[r²SCAN] plutonium monosilicide (PuSi) (Pnma) (remark: metallic, and in good metals electrons carry most of the heat): Pugh's ratio B/G = 1.44, compressional wave velocity = 3.88 km s⁻¹, transverse wave speed c_T = 2.33 km s⁻¹, average sound speed v_avg = 2.58 km s⁻¹, T_Debye = 272 K, minimum lattice thermal conductivity = 0.60 W/m-K
[r²SCAN] BaAu2GaGe (P4/nmm) (remark: metallic, and in good metals electrons carry most of the heat): Pugh's ratio B/G = 2.46, compressional wave velocity = 3.37 km s⁻¹, transverse wave speed c_T = 1.73 km s⁻¹, average sound speed v_avg = 1.94 km s⁻¹, T_Debye = 204 K, minimum lattice thermal conductivity = 0.47 W/m-K
[r²SCAN] TiCu5Sn2 (P4/mmm) (remark: metallic, and in good metals electrons carry most of the heat): Pugh's ratio B/G = 3.16, compressional wave velocity = 4.63 km s⁻¹, transverse wave speed c_T = 2.18 km s⁻¹, average sound speed v_avg = 2.46 km s⁻¹, T_Debye = 299 K, minimum lattice thermal conductivity = 0.84 W/m-K
[r2SCAN+rVV10] MgGaAlTe2Se2 (C2): Pugh's ratio B/G = 1.89, compressional wave velocity = 3.74 km s⁻¹, transverse wave speed c_T = 2.08 km s⁻¹, average sound speed v_avg = 2.32 km s⁻¹, T_Debye = 226 K, minimum lattice thermal conductivity = 0.47 W/m-K
[r²SCAN] Ag2MgGeO4 (I-4): Pugh's ratio B/G = 8.43, compressional wave velocity = 4.58 km s⁻¹, transverse wave speed c_T = 1.47 km s⁻¹, average sound speed v_avg = 1.67 km s⁻¹, T_Debye = 208 K, minimum lattice thermal conductivity = 0.73 W/m-K
[r2SCAN+rVV10] C8H10Cl2O4Pb2 (P21/c): Pugh's ratio B/G = 1.92, compressional wave velocity = 3.35 km s⁻¹, transverse wave speed c_T = 1.86 km s⁻¹, average sound speed v_avg = 2.07 km s⁻¹, T_Debye = 278 K, minimum lattice thermal conductivity = 0.80 W/m-K
[r²SCAN] Zr2Ti3Al (P-62c) (remark: metallic, and in good metals electrons carry most of the heat): Pugh's ratio B/G = 1.95, compressional wave velocity = 5.88 km s⁻¹, transverse wave speed c_T = 3.25 km s⁻¹, average sound speed v_avg = 3.62 km s⁻¹, T_Debye = 403 K, minimum lattice thermal conductivity = 0.97 W/m-K
[r²SCAN] LaMg2In2 (I4/mmm) (remark: metallic, and in good metals electrons carry most of the heat): Pugh's ratio B/G = 1.48, compressional wave velocity = 4.34 km s⁻¹, transverse wave speed c_T = 2.59 km s⁻¹, average sound speed v_avg = 2.86 km s⁻¹, T_Debye = 285 K, minimum lattice thermal conductivity = 0.59 W/m-K
[r²SCAN] Ba3Bi2O6 (I4/mmm): Pugh's ratio B/G = 2.40, compressional wave velocity = 4.09 km s⁻¹, transverse wave speed c_T = 2.12 km s⁻¹, average sound speed v_avg = 2.37 km s⁻¹, T_Debye = 263 K, minimum lattice thermal conductivity = 0.64 W/m-K
[r²SCAN] Sc2NiPt9 (P4/mmm) (remark: metallic, and in good metals electrons carry most of the heat): Pugh's ratio B/G = 2.48, compressional wave velocity = 4.47 km s⁻¹, transverse wave speed c_T = 2.29 km s⁻¹, average sound speed v_avg = 2.56 km s⁻¹, T_Debye = 307 K, minimum lattice thermal conductivity = 0.82 W/m-K
[r²SCAN] antiperovskite Nd3InC (remark: metallic, and in good metals electrons carry most of the heat): Pugh's ratio B/G = 1.36, compressional wave velocity = 4.42 km s⁻¹, transverse wave speed c_T = 2.69 km s⁻¹, average sound speed v_avg = 2.97 km s⁻¹, T_Debye = 295 K, minimum lattice thermal conductivity = 0.60 W/m-K
[r2SCAN+rVV10] BaLaTe4 (C2/m) (remark: metallic, and in good metals electrons carry most of the heat): Pugh's ratio B/G = 1.99, compressional wave velocity = 3.20 km s⁻¹, transverse wave speed c_T = 1.76 km s⁻¹, average sound speed v_avg = 1.96 km s⁻¹, T_Debye = 177 K, minimum lattice thermal conductivity = 0.34 W/m-K
[r²SCAN] Sc3VNi12 (P4/mmm) (remark: metallic, and in good metals electrons carry most of the heat): Pugh's ratio B/G = 2.03, compressional wave velocity = 6.17 km s⁻¹, transverse wave speed c_T = 3.36 km s⁻¹, average sound speed v_avg = 3.75 km s⁻¹, T_Debye = 488 K, minimum lattice thermal conductivity = 1.4 W/m-K
[r2SCAN+rVV10] lithium iodide (LiI) (P63/mmc): Pugh's ratio B/G = 1.72, compressional wave velocity = 3.12 km s⁻¹, transverse wave speed c_T = 1.78 km s⁻¹, average sound speed v_avg = 1.98 km s⁻¹, T_Debye = 198 K, minimum lattice thermal conductivity = 0.42 W/m-K [experimental value: LiI (Fm-3m): longitudinal speed of sound = 2.85 km/s (298 K), transverse speed of sound = 1.608 km/s (isotropic speed), Debye temperature = 176 K (from elastic constants)]
[r2SCAN+rVV10] spinel cadmium indium selenide (Fd-3m): Pugh's ratio B/G = 3.40, compressional wave velocity = 3.86 km s⁻¹, transverse wave speed c_T = 1.77 km s⁻¹, average sound speed v_avg = 2.00 km s⁻¹, T_Debye = 200 K, minimum lattice thermal conductivity = 0.47 W/m-K
[r²SCAN] CaLu2O4 (Pnma): Pugh's ratio B/G = 1.70, compressional wave velocity = 5.26 km s⁻¹, transverse wave speed c_T = 3.02 km s⁻¹, average sound speed v_avg = 3.35 km s⁻¹, T_Debye = 423 K, minimum lattice thermal conductivity = 1.1 W/m-K
[r²SCAN] Zr2PtAu (P21/m) (remark: metallic, and in good metals electrons carry most of the heat): Pugh's ratio B/G = 3.28, compressional wave velocity = 4.32 km s⁻¹, transverse wave speed c_T = 2.01 km s⁻¹, average sound speed v_avg = 2.27 km s⁻¹, T_Debye = 249 K, minimum lattice thermal conductivity = 0.63 W/m-K
[r2SCAN+rVV10] Pd(AsF6)2 (P-1): Pugh's ratio B/G = 1.75, compressional wave velocity = 3.34 km s⁻¹, transverse wave speed c_T = 1.90 km s⁻¹, average sound speed v_avg = 2.12 km s⁻¹, T_Debye = 273 K, minimum lattice thermal conductivity = 0.75 W/m-K
[r²SCAN] Sr3Mg7Ag2 (R-3m) (remark: metallic, and in good metals electrons carry most of the heat): Pugh's ratio B/G = 1.91, compressional wave velocity = 4.12 km s⁻¹, transverse wave speed c_T = 2.29 km s⁻¹, average sound speed v_avg = 2.55 km s⁻¹, T_Debye = 250 K, minimum lattice thermal conductivity = 0.53 W/m-K
[r²SCAN] Ir2TaAl (I4/mmm) (remark: metallic, and in good metals electrons carry most of the heat): Pugh's ratio B/G = 2.51, compressional wave velocity = 5.06 km s⁻¹, transverse wave speed c_T = 2.58 km s⁻¹, average sound speed v_avg = 2.89 km s⁻¹, T_Debye = 350 K, minimum lattice thermal conductivity = 0.94 W/m-K